Calculated properties

Formula; Symmetry; Theory; Result; experimental value
SnCl4·5H2O; C2/c; r²SCAN+rVV10; "gap slope with pressure 46.8 meV/GPa; computed gap slope with log volume -0.87 eV; computed least direct gap slope with log volume -0.86 eV; hydrostatic bulk modulus 18.5 GPa"; -
CH4N5Cl; Cc; r²SCAN+rVV10; "gap slope with pressure -37.1 meV/GPa; computed gap slope with log volume 0.49 eV; computed least direct gap slope with log volume 0.84 eV; hydrostatic bulk modulus 13.3 GPa"; -
AgCuIn2Te4; I-4; r²SCAN+rVV10; "gap slope with pressure 62.7 meV/GPa; computed gap slope with log volume -3.03 eV; computed least direct gap slope with log volume -3.03 eV; hydrostatic bulk modulus 48.3 GPa"; -
FIrS; P3m1; r²SCAN+rVV10; "gap slope with pressure -73.7 meV/GPa; computed gap slope with log volume 3.22 eV; computed least direct gap slope with log volume 0.57 eV; hydrostatic bulk modulus 43.8 GPa"; -
Mg3NP; P4/mbm; DFT-r2SCAN; "gap slope with pressure -2.4 meV/GPa; computed gap slope with log volume 0.24 eV; computed least direct gap slope with log volume 0.24 eV; hydrostatic bulk modulus 98.8 GPa"; -
C13H21NaO4; P1; r²SCAN+rVV10; "gap slope with pressure -55.9 meV/GPa; computed gap slope with log volume 0.62 eV; computed least direct gap slope with log volume 0.62 eV; hydrostatic bulk modulus 11.1 GPa"; -
K6OSe2; P-3m1; r²SCAN+rVV10; "gap slope with pressure 121 meV/GPa; computed gap slope with log volume -2.71 eV; computed least direct gap slope with log volume -2.71 eV; hydrostatic bulk modulus 22.3 GPa"; -
F4KNaO2W; P4/nmm; DFT-r2SCAN; "gap slope with pressure -7.9 meV/GPa; computed gap slope with log volume 0.26 eV; computed least direct gap slope with log volume 0.26 eV; hydrostatic bulk modulus 32.4 GPa"; -
CaGa2P2; R-3m; DFT-r2SCAN; "gap slope with pressure -41.7 meV/GPa; computed gap slope with log volume 2.96 eV; computed least direct gap slope with log volume -5.68 eV; hydrostatic bulk modulus 71.1 GPa"; -
ordered BaTe0.5S0.5; Pmmn; r²SCAN+rVV10; "gap slope with pressure -52.1 meV/GPa; computed gap slope with log volume 1.98 eV; computed least direct gap slope with log volume 1.98 eV; hydrostatic bulk modulus 38.0 GPa"; -
Sr6Ir(CN2)2N3; P21212; DFT-r2SCAN; "gap slope with pressure -5.9 meV/GPa; computed gap slope with log volume 0.37 eV; computed least direct gap slope with log volume 0.26 eV; log moment slope with log volume 0.21; hydrostatic bulk modulus 63.4 GPa"; -
MgCd7O8; P3m1; DFT-r2SCAN; "gap slope with pressure 6.1 meV/GPa; computed gap slope with log volume -0.63 eV; hydrostatic bulk modulus 104 GPa"; -
AuSe3SrY; Cmcm; r²SCAN+rVV10; "gap slope with pressure 9.5 meV/GPa; computed gap slope with log volume -0.52 eV; computed least direct gap slope with log volume -0.52 eV; hydrostatic bulk modulus 55.0 GPa"; -
As4Ni3Zr3; I-43d; DFT-r2SCAN; "gap slope with pressure 5.3 meV/GPa; computed gap slope with log volume -0.80 eV; computed least direct gap slope with log volume -1.60 eV; hydrostatic bulk modulus 150 GPa"; -
AlCoLiNb; F-43m; DFT-r2SCAN; "gap slope with pressure -4.5 meV/GPa; computed gap slope with log volume 0.70 eV; computed least direct gap slope with log volume -0.88 eV; hydrostatic bulk modulus 155 GPa"; -
rhombohedral As2Te3; -; r²SCAN+rVV10; "gap slope with pressure -83.3 meV/GPa; computed gap slope with log volume 2.42 eV; computed least direct gap slope with log volume 3.94 eV; hydrostatic bulk modulus 29.1 GPa"; bulk modulus = 37 GPa (295 K, synchrotron powder XRD in a diamond anvil cell)